DFT results

Within r2SCAN, KHC4O4Cl2 [P1] is found to have a rate of change of the band gap with pressure of -31.3 meV/GPa, a calculated hydrostatic deformation potential of the gap (dE_g/dlnV) of 0.58 eV, a calculated derivative of the smallest direct gap with respect to ln V of 0.58 eV and a K of 18.7 GPa.
Experiment gives LaAlO3 (rhombohedral perovskite, R-3c) a bulk modulus of 177 GPa (XRD). lanthanum aluminum oxide (LaAlO3) [I4/mcm] was studied in r2SCAN, where its rate of change of the band gap with pressure equals 5.7 meV/GPa, its calculated hydrostatic deformation potential of the gap (dE_g/dlnV) equals -1.16 eV, its calculated derivative of the smallest direct gap with respect to ln V equals -0.40 eV and its K equals 203 GPa.
cuprous aluminum chloride (CuAlCl4) [P-42c] was studied in r2SCAN, where its rate of change of the band gap with pressure equals 133 meV/GPa, its calculated hydrostatic deformation potential of the gap (dE_g/dlnV) equals -1.79 eV, its calculated derivative of the smallest direct gap with respect to ln V equals -2.06 eV and its K equals 13.5 GPa.
C20H24N2O10 [P-1] was studied in r2SCAN+rVV10, where its rate of change of the band gap with pressure equals -142 meV/GPa, its calculated hydrostatic deformation potential of the gap (dE_g/dlnV) equals 2.71 eV, its calculated derivative of the smallest direct gap with respect to ln V equals 1.65 eV and its K equals 19.1 GPa.
C12H10CoN4O6V2 [P-1] was studied in r2SCAN+rVV10, where its rate of change of the band gap with pressure equals 22.9 meV/GPa, its calculated hydrostatic deformation potential of the gap (dE_g/dlnV) equals -0.45 eV, its log-log slope of magnetic moment versus volume equals 0.11 and its K equals 19.7 GPa.
perovskite SrHfS3 [Pnma] was studied in r2SCAN, where its rate of change of the band gap with pressure equals -13.5 meV/GPa, its calculated hydrostatic deformation potential of the gap (dE_g/dlnV) equals 1.06 eV, its calculated derivative of the smallest direct gap with respect to ln V equals 1.06 eV and its K equals 78.2 GPa.
ZnCoP2O7 [P-1] was studied in r2SCAN+U, where its rate of change of the band gap with pressure equals 16.2 meV/GPa, its calculated hydrostatic deformation potential of the gap (dE_g/dlnV) equals -1.09 eV, its calculated derivative of the smallest direct gap with respect to ln V equals -0.54 eV, its log-log slope of magnetic moment versus volume equals -0.01 and its K equals 66.9 GPa.
GaCrSe3 [Cmc21] was studied in r2SCAN+rVV10, where its rate of change of the band gap with pressure equals -88.3 meV/GPa, its calculated hydrostatic deformation potential of the gap (dE_g/dlnV) equals 3.06 eV, its calculated derivative of the smallest direct gap with respect to ln V equals 2.77 eV, its log-log slope of magnetic moment versus volume equals 0.23 and its K equals 34.6 GPa.
Within r2SCAN, InAl2N3 [Cmc21] is found to have a rate of change of the band gap with pressure of 31.6 meV/GPa, a calculated hydrostatic deformation potential of the gap (dE_g/dlnV) of -5.88 eV, a calculated derivative of the smallest direct gap with respect to ln V of -5.88 eV and a K of 186 GPa.
Within r2SCAN+rVV10, thallium bismuth ditelluride (TlBiTe2) [R-3m] is found to have a rate of change of the band gap with pressure of -86.3 meV/GPa, a calculated hydrostatic deformation potential of the gap (dE_g/dlnV) of 2.96 eV, a calculated derivative of the smallest direct gap with respect to ln V of 2.96 eV and a K of 34.3 GPa.
SrZr(PO4)2 [P-1] was studied in r2SCAN, where its rate of change of the band gap with pressure equals 30.5 meV/GPa, its calculated hydrostatic deformation potential of the gap (dE_g/dlnV) equals -1.98 eV, its calculated derivative of the smallest direct gap with respect to ln V equals -1.95 eV and its K equals 65.0 GPa.
Within r2SCAN+rVV10, BaSr2Al2P4 [C2/m] is found to have a rate of change of the band gap with pressure of -115 meV/GPa, a calculated hydrostatic deformation potential of the gap (dE_g/dlnV) of 3.84 eV, a calculated derivative of the smallest direct gap with respect to ln V of 3.37 eV and a K of 33.5 GPa.
ordered Sr0.5Ca0.5Se [R-3m] was studied in r2SCAN+rVV10, where its rate of change of the band gap with pressure equals -45.2 meV/GPa, its calculated hydrostatic deformation potential of the gap (dE_g/dlnV) equals 2.26 eV, its calculated derivative of the smallest direct gap with respect to ln V equals 1.64 eV and its K equals 50.0 GPa.
Within r2SCAN+rVV10, InGeS3 [P-31m] is found to have a rate of change of the band gap with pressure of -54.4 meV/GPa, a calculated hydrostatic deformation potential of the gap (dE_g/dlnV) of 1.47 eV, a calculated derivative of the smallest direct gap with respect to ln V of -0.99 eV and a K of 26.9 GPa.
Ba2Sn [Pnma] was studied in r2SCAN, where its rate of change of the band gap with pressure equals -19.2 meV/GPa, its calculated hydrostatic deformation potential of the gap (dE_g/dlnV) equals 0.40 eV, its calculated derivative of the smallest direct gap with respect to ln V equals 0.40 eV and its K equals 20.9 GPa.
SrAs4 [P41212] was studied in r2SCAN+rVV10, where its rate of change of the band gap with pressure equals -58.3 meV/GPa, its calculated hydrostatic deformation potential of the gap (dE_g/dlnV) equals 1.86 eV and its K equals 32.0 GPa.
BaCaPb [Pnma] was studied in r2SCAN, where its rate of change of the band gap with pressure equals -25.6 meV/GPa, its calculated hydrostatic deformation potential of the gap (dE_g/dlnV) equals 0.70 eV, its calculated derivative of the smallest direct gap with respect to ln V equals 0.84 eV and its K equals 27.6 GPa.
Within r2SCAN, RbCuNb3Cl9 [P-1] is found to have a rate of change of the band gap with pressure of 44.0 meV/GPa, a calculated hydrostatic deformation potential of the gap (dE_g/dlnV) of -1.07 eV, a calculated derivative of the smallest direct gap with respect to ln V of -1.09 eV and a K of 24.3 GPa.
BaSrSn [F-43m] was studied in r2SCAN, where its rate of change of the band gap with pressure equals -50.7 meV/GPa, its calculated hydrostatic deformation potential of the gap (dE_g/dlnV) equals 1.21 eV, its calculated derivative of the smallest direct gap with respect to ln V equals 1.21 eV and its K equals 23.9 GPa.
Within r2SCAN+rVV10, ZnIn2Te2Se2 [C2] is found to have a rate of change of the band gap with pressure of 24.0 meV/GPa, a calculated hydrostatic deformation potential of the gap (dE_g/dlnV) of -0.82 eV, a calculated derivative of the smallest direct gap with respect to ln V of -0.82 eV and a K of 34.1 GPa.
Within r2SCAN, CsOsC3O3Cl3 [P21/c] is found to have a rate of change of the band gap with pressure of -118 meV/GPa, a calculated hydrostatic deformation potential of the gap (dE_g/dlnV) of 0.82 eV, a calculated derivative of the smallest direct gap with respect to ln V of 0.85 eV and a K of 6.9 GPa.
argyrodite-type Ag7AsS6 was studied in r2SCAN, where its rate of change of the band gap with pressure equals -6.5 meV/GPa, its calculated hydrostatic deformation potential of the gap (dE_g/dlnV) equals 0.31 eV, its calculated derivative of the smallest direct gap with respect to ln V equals 0.31 eV and its K equals 48.7 GPa.
Ba2CaF8 [Cm] was studied in r2SCAN, where its rate of change of the band gap with pressure equals -41.0 meV/GPa, its calculated hydrostatic deformation potential of the gap (dE_g/dlnV) equals 2.22 eV, its calculated derivative of the smallest direct gap with respect to ln V equals 2.12 eV, its log-log slope of magnetic moment versus volume equals 0.00 and its K equals 54.2 GPa.
Within r2SCAN+rVV10, NbSbF10 [P-1] is found to have a rate of change of the band gap with pressure of 33.8 meV/GPa, a calculated hydrostatic deformation potential of the gap (dE_g/dlnV) of -0.51 eV, a calculated derivative of the smallest direct gap with respect to ln V of -0.51 eV and a K of 15.0 GPa.
Experiment gives ZnSe (F-43m) a bulk modulus of 61.8 GPa. Experiment gives ZnSe (zincblende, F-43m) a pressure slope of the gap of 70 meV/GPa (direct gap). ZnSe [R3m] was studied in r2SCAN, where its rate of change of the band gap with pressure equals 65.9 meV/GPa, its calculated hydrostatic deformation potential of the gap (dE_g/dlnV) equals -4.29 eV, its calculated derivative of the smallest direct gap with respect to ln V equals -4.29 eV and its K equals 65.1 GPa.
In experiments on BPO4 (I-4), the bulk modulus is 56 GPa (powder, high-pressure X-ray diffraction). quartz-type BPO4 [P3121] was studied in r2SCAN, where its rate of change of the band gap with pressure equals 63.9 meV/GPa, its calculated hydrostatic deformation potential of the gap (dE_g/dlnV) equals -6.04 eV, its calculated derivative of the smallest direct gap with respect to ln V equals -5.78 eV and its K equals 94.6 GPa.
In experiments on V2O3 (R-3c), the bulk modulus is 197 GPa (powder, synchrotron X-ray diffraction in helium to 18.9 GPa). Within r2SCAN+U, monoclinic vanadium trioxide is found to have a rate of change of the band gap with pressure of -11.9 meV/GPa, a calculated hydrostatic deformation potential of the gap (dE_g/dlnV) of 2.55 eV, a calculated derivative of the smallest direct gap with respect to ln V of 1.88 eV, a log-log slope of magnetic moment versus volume of 0.42 and a K of 215 GPa.
Within r2SCAN+U, Tl2Co(H2P2O7)2·2H2O [P-1] is found to have a rate of change of the band gap with pressure of -13.1 meV/GPa, a calculated hydrostatic deformation potential of the gap (dE_g/dlnV) of 0.30 eV, a calculated derivative of the smallest direct gap with respect to ln V of 0.30 eV, a log-log slope of magnetic moment versus volume of -0.01 and a K of 22.7 GPa.
Within r2SCAN, SrIrO4 [C2/c] is found to have a rate of change of the band gap with pressure of -14.1 meV/GPa, a calculated hydrostatic deformation potential of the gap (dE_g/dlnV) of 0.96 eV, a calculated derivative of the smallest direct gap with respect to ln V of 0.96 eV, a log-log slope of magnetic moment versus volume of 0.26 and a K of 68.0 GPa.
Within r2SCAN, thorium oxide selenide (ThOSe) [P4/nmm] is found to have a rate of change of the band gap with pressure of -28.1 meV/GPa, a calculated hydrostatic deformation potential of the gap (dE_g/dlnV) of 3.44 eV, a calculated derivative of the smallest direct gap with respect to ln V of 3.44 eV and a K of 122 GPa.
Experimentally, CsMnF4 (P4/n) has a bulk modulus of 25 GPa (powder, 295 K, energy-dispersive X-ray diffraction under pressure). CsMnF4 [P4/n] was studied in r2SCAN+U, where its rate of change of the band gap with pressure equals -89.0 meV/GPa, its calculated hydrostatic deformation potential of the gap (dE_g/dlnV) equals 3.67 eV, its calculated derivative of the smallest direct gap with respect to ln V equals 3.55 eV, its log-log slope of magnetic moment versus volume equals 0.04 and its K equals 41.2 GPa.
La5Ir2O12 [C2/m] was studied in r2SCAN, where its rate of change of the band gap with pressure equals -1.3 meV/GPa, its calculated hydrostatic deformation potential of the gap (dE_g/dlnV) equals 0.18 eV, its calculated derivative of the smallest direct gap with respect to ln V equals 0.18 eV, its log-log slope of magnetic moment versus volume equals -0.01 and its K equals 139 GPa.